{"formula": "Cu2Mg7O10", "sg": "C2/m", "xc": "r2SCAN+rVV10", "remark": "the magnetic order is undecided", "largest atomic moment [μB]": 1.01, "magnetisation [T]": 0.26, "lead of parallel spins over the best other order [meV per magnetic atom]": 0.0}
{"formula": "FeSi53", "sg": "F-43m", "xc": "r²SCAN", "largest atomic moment [μB]": 2.90, "magnetisation [T]": 0.00, "size of the spin polarisation at Fermi level [%]": 0.0, "lead of parallel spins over the best other order [meV per magnetic atom]": -38}
{"formula": "Cu2TcOCl4", "sg": "P4/m", "xc": "r2SCAN+rVV10", "largest atomic moment [μB]": 0.23, "magnetisation [T]": 0.03, "size of the spin polarisation at Fermi level [%]": 36}
{"formula": "Rb4RhO4", "sg": "I4/m", "xc": "r²SCAN", "largest atomic moment [μB]": 1.33, "magnetisation [T]": 0.00, "lead of parallel spins over the best other order [meV per magnetic atom]": -11}
{"formula": "Sc2Cm4O9", "sg": "C2/m", "xc": "r²SCAN", "largest atomic moment [μB]": 6.33, "magnetisation [T]": 0.00, "lead of parallel spins over the best other order [meV per magnetic atom]": -24}
{"formula": "FePt2Cu", "sg": "Cmmm", "xc": "r²SCAN", "largest atomic moment [μB]": 3.41, "magnetisation [T]": 0.00, "size of the spin polarisation at Fermi level [%]": 0.0, "lead of parallel spins over the best other order [meV per magnetic atom]": -95.6}
{"formula": "Co2H", "sg": "Pnnm", "xc": "r²SCAN", "largest atomic moment [μB]": 1.70, "magnetisation [T]": 1.66, "size of the spin polarisation at Fermi level [%]": 64, "lead of parallel spins over the best other order [meV per magnetic atom]": 144.5}
{"formula": "CsMnBr3", "sg": "Pm-3m", "measured": "CsMnBr3 (P63/mmc): ordered moment = 3.3 μB (for Mn, neutron diffraction)", "xc": "r2SCAN+U+rVV10", "largest atomic moment [μB]": 4.53, "magnetisation [T]": 0.00, "lead of parallel spins over the best other order [meV per magnetic atom]": -31}
{"formula": "CrSeS", "sg": "C2/m", "xc": "r²SCAN", "largest atomic moment [μB]": 2.79, "magnetisation [T]": 0.00, "lead of parallel spins over the best other order [meV per magnetic atom]": -14}
{"formula": "CsRbNb2Cl6", "sg": "Fm-3m", "xc": "r²SCAN", "largest atomic moment [μB]": 1.80, "magnetisation [T]": 0.00, "lead of parallel spins over the best other order [meV per magnetic atom]": -206}
{"formula": "Fe2UO6", "sg": "P21", "xc": "r²SCAN", "largest atomic moment [μB]": 3.80, "magnetisation [T]": 0.00, "lead of parallel spins over the best other order [meV per magnetic atom]": -200}
{"formula": "TiVP", "sg": "P-62m", "xc": "r²SCAN", "largest atomic moment [μB]": 1.15, "magnetisation [T]": 0.35, "size of the spin polarisation at Fermi level [%]": 9, "lead of parallel spins over the best other order [meV per magnetic atom]": 48}
{"formula": "NaGdGeO4", "sg": "Pnma", "measured": "saturation moment per atom = 1.01 μB (polycrystal, in a saturating field, 0.4 K, saturation magnetisation in fields up to 7 T)", "xc": "r2SCAN+rVV10", "remark": "the magnetic order is undecided", "largest atomic moment [μB]": 6.84, "magnetisation [T]": 0.00, "lead of parallel spins over the best other order [meV per magnetic atom]": 0.0}
{"formula": "MnFeSiO4", "sg": "Pnma", "xc": "r2SCAN+U", "largest atomic moment [μB]": 4.22, "magnetisation [T]": 0.00, "lead of parallel spins over the best other order [meV per magnetic atom]": -18}
{"formula": "Co3Fe6Ge3O16", "sg": "Cm", "xc": "r2SCAN+U", "remark": "the magnetic order is undecided", "largest atomic moment [μB]": 3.87, "magnetisation [T]": 0.82, "lead of parallel spins over the best other order [meV per magnetic atom]": -33}
{"formula": "AgMn3F10", "sg": "C2/m", "xc": "GGA-PBE", "largest atomic moment [μB]": 3.33, "magnetisation [T]": 0.69, "lead of parallel spins over the best other order [meV per magnetic atom]": 17}
{"formula": "GdFeO3-type BiMnO3", "measured": "BiMnO3 (monoclinic perovskite, C2): ordered moment = 3.2 μB (for Mn, 20 K, neutron powder diffraction); BiMnO3 (phase not stated): saturation moment per atom = 0.72 μB (bulk, low temperature, per perovskite unit cell)", "xc": "r2SCAN+U", "largest atomic moment [μB]": 3.39, "magnetisation [T]": 0.77, "lead of parallel spins over the best other order [meV per magnetic atom]": 10.6}
{"formula": "Fe10B3", "sg": "C2/c", "xc": "r²SCAN", "largest atomic moment [μB]": 2.91, "magnetisation [T]": 2.17, "size of the spin polarisation at Fermi level [%]": 26}
{"formula": "ThU2Sb2N3", "sg": "P4/nmm", "xc": "r²SCAN", "remark": "the magnetic order is undecided", "largest atomic moment [μB]": 1.45, "magnetisation [T]": 0.20, "size of the spin polarisation at Fermi level [%]": 92, "lead of parallel spins over the best other order [meV per magnetic atom]": 0.0}
{"formula": "Lu2MnPd2", "sg": "Cmce", "xc": "r²SCAN", "largest atomic moment [μB]": 3.95, "magnetisation [T]": 0.00, "size of the spin polarisation at Fermi level [%]": 0.0, "lead of parallel spins over the best other order [meV per magnetic atom]": -72.7}
{"formula": "LiMn2Ge", "sg": "Cmcm", "xc": "GGA-PBE", "largest atomic moment [μB]": 2.94, "magnetisation [T]": 0.00, "size of the spin polarisation at Fermi level [%]": 0.0, "lead of parallel spins over the best other order [meV per magnetic atom]": -159}
{"formula": "CeNiB4", "sg": "Cmmm", "xc": "r²SCAN", "remark": "the magnetic order is undecided", "largest atomic moment [μB]": 0.22, "magnetisation [T]": 0.11, "size of the spin polarisation at Fermi level [%]": 8, "lead of parallel spins over the best other order [meV per magnetic atom]": 2}
{"formula": "Sr2CmTaO6", "sg": "Pc", "xc": "r²SCAN", "remark": "the magnetic order is undecided", "largest atomic moment [μB]": 6.32, "magnetisation [T]": 0.55, "lead of parallel spins over the best other order [meV per magnetic atom]": 0.0}
{"formula": "CrTiO4", "sg": "P2/c", "xc": "GGA-PBE", "largest atomic moment [μB]": 1.66, "magnetisation [T]": 0.39, "size of the spin polarisation at Fermi level [%]": 100, "lead of parallel spins over the best other order [meV per magnetic atom]": 31}